Calculated properties

* h-BN (P6<sub>3</sub>/mmc, #194), evaluated at temperature T = 600 K: r2SCAN+rVV10 median v<sub>g</sub> (heat carriers, lowest-κ direction) 2.3 km/s, median phonon lifetime (heat-carrying modes, minimum-κ direction) 2.0 ps
* PdGeS<sub>3</sub> (C2/m, #12), point defect As<sub>S</sub>: r2SCAN+rVV10, against HSE06's band edges donor energy level below the bottom of the conduction band 1.56 eV, acceptor transition level relative to the valence band maximum 1.65 eV, deepest defect energy level (above the VBM or below the CBM, whichever is closer) 0.67 eV
* Ba<sub>4</sub>InIrO<sub>8</sub> (Cmmm, #65): r²SCAN vibrational free energy F<sub>vib</sub> at T = 50 K 48 meV atom⁻¹, vibrational free energy F<sub>vib</sub> at T = 100 K 45 meV atom⁻¹, vibrational free energy F<sub>vib</sub> at T = 200 K 30 meV atom⁻¹, vibrational free energy F<sub>vib</sub> at T = 298 K 5 meV atom⁻¹, vibrational free energy F<sub>vib</sub> at T = 600 K -108 meV atom⁻¹, vibrational free energy F<sub>vib</sub> at T = 1000 K -316 meV atom⁻¹
* baddeleyite-type TaON: r²SCAN root-mean-square displacement of tantalum atoms along a at 298 K 0.046 Å, Ta rms displacement from equilibrium along b, ⟨u_b²⟩^(1/2), at 298 K 0.045 Å, root-mean-square displacement of tantalum along the c axis at 298 K 0.046 Å, root-mean-square displacement of oxygen atoms along a at 298 K 0.061 Å, O rms displacement from equilibrium along b, ⟨u_b²⟩^(1/2), at 298 K 0.071 Å, root-mean-square displacement of oxygen along the c axis at 298 K 0.070 Å
* V<sub>4</sub>WB<sub>2</sub>P<sub>2</sub> (Cmce, #64): GGA-PBEsol formation energy from the elements -0.71 eV/atom
* Na<sub>9</sub>ScMo<sub>6</sub>O<sub>24</sub> (R-3, #148): r²SCAN volume per atom 15.4 Å³/atom; vs experiment: volume = 15.60 Å³/atom (295 K, diffraction)
* Li<sub>2</sub>CuTaSe<sub>4</sub> (P-42m, #111): r2SCAN+rVV10 V<sub>zz</sub> at the Li nucleus -0.05 ×10²¹ V/m², asymmetry parameter of the electric field gradient at Li 0.36, magnitude of e²qQ/h at the Li site 0.048 MHz, position of the highest-frequency peak in the lithium NQR spectrum 0.025 MHz, V<sub>zz</sub> at the Cu nucleus -1.46 ×10²¹ V/m², asymmetry parameter of the electric field gradient at Cu 0.00
* MgCd<sub>2</sub>S<sub>3</sub> (Imm2, #44), free holes: HSE06 + SOC maximum power factor divided by relaxation time at room temperature with a Seebeck coefficient magnitude of at least 100 μV/K 16 ×10¹⁰ W/(m K² s)
* Rb<sub>3</sub>LuCl<sub>6</sub> (R-3, #148): HSE06+BSE (remark: doubtful) exciton binding energy (lowest direct state) 1.957 eV, lowest optically allowed excitonic transition energy 4.655 eV, refractive index at 589 nm including excitonic effects 1.735
* Sc3As2S (P-3m1): r²SCAN volume per atom 19.6 Å³/atom
* LaY9Sc2 (P4/mmm): r²SCAN Sc 3d orbital occupancy per atom 1.6, centre of gravity of the occupied Sc 3d states with respect to the Fermi energy -0.85 eV
* CaY<sub>2</sub>CSb (P4/mmm, #123): r²SCAN Y 4d orbital occupancy per atom 2.1, C 2p orbital occupancy per atom 3.6, centre of gravity of the occupied C 2p states with respect to the Fermi energy -2.35 eV, Sb 5s orbital occupancy per atom 1.6, centre of gravity of the occupied Sb 5s states with respect to the Fermi energy -10.14 eV, Sb 5p orbital occupancy per atom 4.1